Within r²SCAN+rVV10, zinc beryllium selenide (ZnBeSe2) (No. 115) is found to have a volumetric mass density of 4.91 g/cm3, an E_compound − E_competing phases of 26 meV/atom and an E_coh per atom of 3.60 eV/atom.

magnesium antimonide (Mg3Sb2) (No. 164) was studied in r²SCAN+rVV10, where its volumetric mass density equals 4.05 g/cm3, its E_compound − E_competing phases equals 7 meV/atom and its E_coh per atom equals 2.69 eV/atom. Measurements on it find a density of 4.088 g/cm³ (298 K).

Pb3(BO3)2 (No. 12) was studied in optB86b-vdW, where its volumetric mass density equals 7.39 g/cm3 and its E_compound − E_competing phases equals 16 meV/atom.

Within r²SCAN+rVV10, CsY3Bi2Se2 (R-3m) is found to have a volumetric mass density of 6.35 g/cm3, an E_compound − E_competing phases of 20 meV/atom, an E_coh per atom of 4.61 eV/atom and a density of states at the Fermi level of 0.06 per eV per atom.

Ba4SiTe2 (No. 122) was studied in r²SCAN+rVV10, where its volumetric mass density equals 5.04 g/cm3, its E_compound − E_competing phases equals 14 meV/atom and its E_coh per atom equals 4.06 eV/atom.

cadmium tin oxide (CdSn2O5) (No. 63) was studied in hybrid DFT (HSE06), where its volumetric mass density equals 6.376 g/cm3, its mean nearest-neighbour distance equals 2.043 Å, its a-axis lattice constant equals 3.917 Å, its lattice parameter b equals 10.68 Å, its lattice constant c equals 10.70 Å and its average distance from the Cd site to its 6 nearest neighbors equals 2.300 Å.

Within DFT (r2SCAN), HfTiZrSn intermetallic (No. 99) is found to have a volumetric mass density of 8.676 g/cm3, a mean nearest-neighbour distance of 2.983 Å, an a-axis lattice constant of 3.605 Å, a lattice constant c of 6.425 Å and an average distance from the Zr site to its 14 nearest neighbors of 3.226 Å.

Dy3Rh2In3 intermetallic (No. 189) was studied in r²SCAN+rVV10, where its volumetric mass density equals 9.72 g/cm3 and its E_compound − E_competing phases equals 35 meV/atom.

Within DFT (r2SCAN), Cu5F8 (C2/m) is found to have a volumetric mass density of 4.64 g/cm3.

aluminum tantalum nitride (Al2TaN3) (No. 156) was studied in DFT (r2SCAN), where its volumetric mass density equals 7.27 g/cm3 and its E_coh per atom equals 6.24 eV/atom.

Within DFT (r2SCAN), Ba2RhCd intermetallic (No. 11) is found to have a volumetric mass density of 5.93 g/cm3, an E_compound − E_competing phases of 20 meV/atom, an E_coh per atom of 2.92 eV/atom and a density of states at the Fermi level of 0.51 per eV per atom.

lithium vanadium fluoride (Li2VF6) (No. 12) was studied in r²SCAN+rVV10, where its volumetric mass density equals 3.15 g/cm3, its E_compound − E_competing phases equals 25 meV/atom and its E_coh per atom equals 4.71 eV/atom.

HfSn2 intermetallic (No. 181) was studied in DFT (PBEsol), where its volumetric mass density equals 10.60 g/cm3, its mean nearest-neighbour distance equals 2.979 Å, its a-axis lattice constant equals 5.451 Å, its lattice constant c equals 7.596 Å and its average distance from the Hf site to its 10 nearest neighbors equals 3.080 Å. In the lab, it shows a = 5.482, c = 7.611 Å (powder).

platinum tin sulfide (Pt15Sn14S18) (No. 146) was studied in DFT (r2SCAN), where its volumetric mass density equals 9.23 g/cm3, its E_compound − E_competing phases equals 115 meV/atom and its E_coh per atom equals 4.44 eV/atom.

Within r²SCAN+rVV10, amorphous AsSe2S2 (remark: a learned potential made the glass) is found to have a specific mass of 3.47 g/cm3.

Within DFT (r2SCAN), Os2TaIn (Fm-3m) is found to have a volumetric mass density of 17.37 g/cm3, an E_compound − E_competing phases of 70 meV/atom and an E_coh per atom of 6.80 eV/atom.

Within DFT (r2SCAN), titanium niobium oxide (Ti2Nb2O9) (No. 59) is found to have a volumetric mass density of 3.82 g/cm3, an E_compound − E_competing phases of 44 meV/atom and an E_coh per atom of 6.72 eV/atom.

aluminum hafnium telluride (AlHfTe) (No. 129) was studied in DFT (r2SCAN), where its volumetric mass density equals 8.42 g/cm3, its E_compound − E_competing phases equals 210 meV/atom, its E_coh per atom equals 4.62 eV/atom and its density of states at the Fermi level equals 0.45 per eV per atom.

Within DFT (r2SCAN), lithium tantalum oxide (Li3Ta4O12) (No. 1) is found to have a volumetric mass density of 7.27 g/cm3, an E_compound − E_competing phases of 82 meV/atom and an E_coh per atom of 6.54 eV/atom.

WAlB MAB phase was studied in DFT (PBEsol), where its volumetric mass density equals 10.69 g/cm3, its E_compound − E_competing phases equals -22 meV/atom and its density of states at the Fermi level equals 0.20 per eV per atom.

Th3W4N12 (Amm2) was studied in DFT (r2SCAN), where its volumetric mass density equals 10.48 g/cm3 and its E_coh per atom equals 6.67 eV/atom.

Ho2CTe (No. 194) was studied in r²SCAN+rVV10, where its volumetric mass density equals 9.02 g/cm3, its E_compound − E_competing phases equals -59 meV/atom and its density of states at the Fermi level equals 0.11 per eV per atom.

Within DFT (r2SCAN), V2MoPd intermetallic (No. 123) is found to have a volumetric mass density of 8.843 g/cm3, a mean nearest-neighbour distance of 2.620 Å, an a-axis lattice constant of 3.082 Å, a lattice constant c of 6.013 Å and an average distance from the V site to its 14 nearest neighbors of 2.824 Å.

Within DFT (r2SCAN), PuNi3-type YNi3 is found to have a volumetric mass density of 7.788 g/cm3, a mean nearest-neighbour distance of 2.530 Å, an a-axis lattice constant of 4.931 Å, a lattice constant c of 24.15 Å and an avg. 1NN shell distance (Ni site) of 2.457 Å. In experiments on it, a = 4.978, c = 24.449 Å (diffraction).